Calculated properties

Cs2 Ni1 O3 Tl1 (space group #2) by r2SCAN+U -> volume 23.5 Å³ per atom
CuFe(PO4)2 (space group R3) by r2SCAN+U -> volume 11.7 Å³ per atom
Zr6FeCd5 (space group Immm), at 2 GPa by r2SCAN+SOC -> volume 20.2 Å³ per atom
O9 Rb2 Si3 Th1 (space group #176) by r²SCAN -> volume 16.4 Å³ per atom [observed: volume = 16.34 Å³/atom (293 K, diffraction)]